Computed values

r2SCAN+U predicts that NaBa4Pu3O12 (C2/m) has a nearest neighbours (Pu–O) of 1.99 Å, a nearest neighbours (Na–O) of 2.40 Å and a nearest neighbours (Ba–O) of 2.67 Å.
r2SCAN meta-GGA gives PdPtInPb(010) surface (#63) a work function of 3.90 eV.
r2SCAN meta-GGA gives HfMo$_{7}$ (#229) a bulk modulus of 247 GPa.
r2SCAN+rVV10 and r2SCAN gives Mg2SnSiAs4 (I-4) an electron Frohlich coupling of 0.172, an electron polaron binding of 6.2 meV, an electron polaron mass of 0.16 m_e, a hole Frohlich coupling of 0.318, a hole polaron binding of 12 meV and a mean longitudinal polar phonon of 36 meV.
HSE06 hybrid DFT gives Am$_{2}$TiO$_{3}$ (#71) a computed band gap of 0.00 eV.
Boltzmann equation in the hybrid HSE06+D3 gives ZrS$_{3}$ (zirconium trisulphide) (#11) (temperature: 300) a mean lattice thermal conductivity at 300 K by the Boltzmann equation in HSE06 of 13.21 W/(m K), a lattice thermal conductivity in its worst direction at 300 K by the Boltzmann equation in HSE06 of 2.38 W/(m K), a ratio of the best direction's lattice thermal conductivity to the worst's at 300 K by the Boltzmann equation in HSE06 of 9.87, a mean width of the phonons, as a share of their frequency, at 300 K by the Boltzmann equation in HSE06 of 0.90 % and a share of the lattice thermal conductivity that is tunnelling between modes at 300 K by the Boltzmann equation in HSE06 of 1.00 %.
r2SCAN meta-GGA predicts that Sr$_{3}$Bi$_{2}$V$_{3}$O$_{14}$ (#2) has a states at the Fermi level of 0.21 per eV per atom.
r2SCAN + SOC predicts that KBiHgF$_{6}$ (#163) has a valence spin splitting of 0.00 meV, a valence spin splitting coefficient α of 0.00 eV Å, a conduction spin splitting of 0.00 meV and a conduction spin splitting coefficient α of 0.00 eV Å.
r2SCAN meta-GGA predicts that PtAg3 (Pm-3m) has a vibrational free energy (50 K) of 20 meV/atom, a vibrational free energy (100 K) of 14 meV/atom, a vibrational free energy (200 K) of -12 meV/atom, a vibrational free energy (298 K) of -50 meV/atom, a vibrational free energy (600 K) of -210 meV/atom and a vibrational free energy (1000 K) of -483 meV/atom.
r2SCAN meta-GGA predicts that CsMg$_{2}$P$_{3}$O$_{10}$ (#60) has a field gradient Vzz (Cs) of 6.87 ×10²¹ V/m², a field gradient's asymmetry (Cs) of 0.71, a quadrupole coupling size (Cs) of 0.570 MHz, a highest NQR line (Cs) of 0.116 MHz, a field gradient Vzz (Mg) of 1.09 ×10²¹ V/m² and a field gradient's asymmetry (Mg) of 0.25.
r2SCAN+rVV10 gives Bi3SbS6 (P21/m) an elastic constant (C46) of 3.3 GPa.
r2SCAN+rVV10 with HSE06 band edges gives a selenium monovacancy (V$_{Se}$) in SrCaTeSe (#160) (remark: further charges may be stable) a unpaired electrons (charge +2) of 0.00, a unpaired electrons (charge +1) of 1 and a unpaired electrons (charge 0) of 0.00.
r2SCAN+D3(BJ) predicts that a sheet of PdSnSe3 (P21/m) (1 layer) has an energy of formation of -0.30 eV/atom.
r2SCAN meta-GGA gives SrAuZn2Al (Imm2) a field gradient Vzz (Sr) of 3.19 ×10²¹ V/m², a field gradient's asymmetry (Sr) of 0.27, a quadrupole coupling size (Sr) of 23.5 MHz, a highest NQR line (Sr) of 3.89 MHz, a field gradient Vzz (Al) of -0.98 ×10²¹ V/m² and a field gradient's asymmetry (Al) of 0.18.
r2SCAN meta-GGA predicts that Tl$_{2}$GeS (#122) has a density of 7.021 g/cm³, a mean distance to the nearest neighbour of 2.682 Å, a lattice constant a of 6.168 Å, a lattice constant c of 12.77 Å and a mean distance from the Tl site to its 4 nearest neighbours of 2.703 Å.
r2SCAN + SOC predicts that ordered HgSe$_{0.8}$S$_{0.2}$ (#160) (remark: The undoped crystal's own electrons and holes change the coefficient by 10 μV/K or more up to 10¹⁹ per cm³ at 300 K, up to 10²⁰ at 600 K and up to 10²⁰ at 900 K, and the second set's often at heavier doping and lower temperature too. Those values, of which some even have their sign reversed, hang on the overlap, and on giving electrons and holes the same relaxation time. r2SCAN can close a real gap) has a undoped Seebeck coefficient (300 K) of -68 μV/K, a undoped Seebeck coefficient (600 K) of -67 μV/K and a undoped Seebeck coefficient (900 K) of -60 μV/K.
r2SCAN shifted to the HSE06 gap gives Na3RuO4 (C2/m) a computed onset above band gap of 0.06 eV, an onset of direct absorption at 10 per μm of 2.95 eV, a direct absorption at 589 nm of 0.00 per μm and an efficiency of an ideal solar cell 0.5 μm thick by direct absorption of 8.9 %.
r2SCAN+U shifted to the HSE06 gap predicts that Ni2Fe3V(PO4)6 (R3) has a refractive index at long wavelengths of 1.93, an electronic permittivity of 3.72, a refractive index at 589 nm of 2.06, a birefringence at long wavelengths of 0.006, a birefringence at 589 nm of 0.044 and an onset of direct absorption at 1 per μm of 2.71 eV.
r2SCAN meta-GGA predicts that Ca$_{3}$RuO$_{5}$ (#51) has a largest atomic moment of 1.14 μB, a magnetisation of 0.00 T and a lead of parallel spins over the best other order of -24 meV per magnetic atom.
r2SCAN meta-GGA predicts that SrPdPtO$_{6}$ (#149) has an energy above hull of 82 meV/atom, a cohesive energy of 4.24 eV/atom, a density of 6.39 g/cm³ and a formation energy with spin-orbit coupling of -1.077 eV/atom.
r2SCAN+U predicts that Br6 Ce1 Li2 Rb1 (R-3) has an electron density of states mass of 28 m_e, an effective density of conduction states at 300 K of 3.6e+21 per cm³, a distance to the next conduction band of its spin of 0.00 eV, a distance to the conduction bottom of the other spin of 0.85 eV, a hole density of states mass of 22 m_e and an effective density of valence states at 300 K of 2.7e+21 per cm³.
When unstrained Fe3Ge (Fm-3m) is measured, the saturation moment per atom is 1.323 μB (saturation magnetisation). r2SCAN meta-GGA gives Fe3Ge (Fm-3m) (-1.2% uniaxial strain along [111]) a net moment of 1.78 μB/atom.
r2SCAN meta-GGA gives Cu$_{3}$GeO$_{4}$ (#12) a density of 6.06 g/cm³ and a cohesive energy of 4.42 eV/atom.
HSE06 + SOC predicts that electrons in the conduction band of Zn$_{3}$SeS$_{2}$ (#9) has a highest power factor over relaxation time (300 K) of 1.7 ×10¹⁰ W/(m K² s), a highest power factor over relaxation time (600 K) of 4.7 ×10¹⁰ W/(m K² s) and a highest power factor over relaxation time (900 K) of 8.4 ×10¹⁰ W/(m K² s).
r2SCAN+rVV10 with HSE06 band edges predicts that a tetragonal PrSF(001)/4H-CdBr$_{2}$(0001) [4H polytype] stack (remark: 4f levels left out) has a valence offset (film less substrate) of 1.13 eV and a conduction offset (film less substrate) of -0.683 eV.
r2SCAN meta-GGA gives BaHfZn$_{4}$ (#191) a shear modulus of 33.0 GPa, a Young's modulus of 84.2 GPa, a Poisson ratio of 0.28, a density of 7.31 g/cm³, a hydrostatic bulk modulus of 61.8 GPa and a universal anisotropy index of 1.5.
r2SCAN meta-GGA gives LaAsO$_{3}$ (#14) a mean on site force constant (La) of 174 N/m, a mean on site force constant (As) of 449 N/m and a mean on site force constant (O) of 187 N/m.
r2SCAN meta-GGA gives PdInSn (#69) a mean Bader charge (Pd) of -0.69 e, a mean Bader charge (In) of 0.37 e and a mean Bader charge (Sn) of 0.32 e.
r2SCAN meta-GGA predicts that Ca$_{2}$Rh$_{12}$Si$_{7}$ (#174) has a mean Bader basin volume (Ca) of 12.3 Å³, a mean Bader basin volume (Rh) of 17.3 Å³ and a mean Bader basin volume (Si) of 10.9 Å³.
r2SCAN meta-GGA gives Sr$_{2}$Al$_{2}$Si$_{3}$ (#12) a mean Bader basin volume (Sr) of 20.1 Å³, a mean Bader basin volume (Al) of 9.7 Å³ and a mean Bader basin volume (Si) of 37.3 Å³.
Measurements on InN (F-43m) find a band gap of 0.61 eV (zincblende, direct). HSE06 hybrid DFT predicts that cubic indium mononitride has a computed smallest direct gap of 0.539 eV.
r2SCAN meta-GGA gives AuCd$_{4}$ (#139) a volume of 20.6 Å³/atom.